At the r2SCAN level, Gd5O4(SeO3)2Br3 in C2/m shows a formation energy of -2.69 eV atom⁻¹.
According to r2SCAN, NaNb$_3$O$_6$ in Immm, No. 71 has a formation energy of -2.71 eV atom⁻¹.
According to PBEsol, NaO$_8$Ru$_4$ in I4/m, No. 87 has a ρ(300 K) of 198.8 μΩ-cm.
At the PBE level, MgNa$_2$O$_4$Si in Pc, No. 7 shows a ρ of 2.58 g/cm³, an energy relative to competing phases of -21 meV/atom and an atomisation energy per atom of 5.04 eV atom⁻¹.
According to PBEsol, BaPt2 in Fd-3m has a logarithmically averaged phonon energy ħω_log of 9.7 meV and an electron–phonon coupling constant times mean square phonon energy of 39 meV².
At the r2SCAN level, Co$_2$LiP$_2$ in I4/mmm, No. 139 (remark: the magnetic order is undecided) shows a maximum local magnetic moment of 0.17 Bohr magnetons, a saturation magnetic polarisation J$_s$ of 0.05 T, a magnitude of the spin polarization at the Fermi level of 23 % and a min(E$_{non}$-FM) − E$_{FM}$ of 3 meV per magnetic atom.
According to PBEsol, AcBiTe in I4/mmm has a ρ of 9.17 g/cm³ and a total DOS at the Fermi energy of 0.18 per eV per atom.
At the r²SCAN+rVV10 level, AsPbPd$_4$Sb$_2$ in Imm2, No. 44 shows an atomic volume of 19.8 Å³ per atom.
At the r2SCAN level, half-Heusler CdLiP in F$\bar{4}$3m, No. 216 shows a ρ of 4.42 g/cm³, an energy relative to competing phases of -83 meV/atom and an atomisation energy per atom of 2.58 eV atom⁻¹.
At the PET-OMat-S (machine-learned potential) level, PbCdSe2 in R-3m shows a formation energy of -0.52 eV atom⁻¹.
According to r2SCAN, BiCdO2Cl in P21/m has an atomic volume of 19.0 Å³ per atom. As measured, it has a volume of 18.65 Å³/atom (293 K, diffraction).
At the PBEsol, Reuss's bound at 300 K level, zirconium monogermanide (ZrGe) in Fm$\bar{3}$m, No. 225 shows a B$_R$ (300 K, PBEsol) of 116 GPa.
According to r2SCAN, Au$_2$PbS$_2$ in P4$_1$2$_1$2, No. 92 has an atomic volume of 24.9 Å³ per atom.
According to r2SCAN, AgCs$_3$SeTe in R3c, No. 161 has a ρ of 4.01 g/cm³, an energy relative to competing phases of -15 meV/atom and an atomisation energy per atom of 2.66 eV atom⁻¹.
According to PET-OMat-S+D3(BJ) (machine-learned potential), Al$_2$GaNP$_2$ in I$\bar{4}$m2, No. 119 has a min. optical phonon freq. at Γ (imag. as negative) of 104.0 cm⁻¹, a κ$_l$,avg (300 K) of 29.70 W m-1 K-1, a κ$_L$ (⊥ c, 300 K) of 34.36 W m-1 K-1 and a directionally averaged lattice thermal conductivity at 300 K without isotope scattering of 30.29 W m-1 K-1.
At the r²SCAN+U level, AgCo(SO4)2 in P-1 shows a formation energy of -1.33 eV atom⁻¹.
At the r²SCAN+U level, Ba2BiMnO6 in Fm-3m shows a ρ of 7.51 g/cm³, an energy relative to competing phases of 52 meV/atom and a total DOS at the Fermi energy of 0.09 per eV per atom.
According to PBEsol, Li$_8$O$_6$Pt in R$\bar{3}$, No. 148 has a hole eff. mass (directional harmonic avg.) of 2.457 mₑ.
According to revPBE, CHfZr in R3m, No. 160 has a mean density of states in a window of roughly ±0.2 eV centred on E$_F$ of 0.504 states/eV per atom and an average Fermi velocity of 3.913 10⁵ m/s.
According to PBEsol, B2 AlIr (pressurized to 8 GPa) has an EPC constant λ of 0.094 and an electronic mean free path at T = 300 K of 125.4 nm.
According to a learned potential, Reuss's bound at 300 K, on a structure that the potential relaxed and DFT didn't, B2 HfOs has a K$_R$ (300 K, MLIP) of 229.9 GPa.
According to r²SCAN+rVV10, lead phosphate (Pb$_3$(PO$_4$)$_2$) in Cm, No. 8 has a magnetic moment per atom of 0.00 μB per atom.
According to rev-vdW-DF2, SSe$_5$Sn$_3$ in P3m1, No. 156 has a hole eff. mass (directional harmonic avg.) of 0.552 mₑ.
At the HSE06@PBE level, ordered In$_{0.25}$Ga$_{0.125}$Al$_{0.625}$N in P3m1, No. 156 (-0.8% isotropic strain within the (0001) plane) shows a calculated E$_g$^dir of 1.966 eV.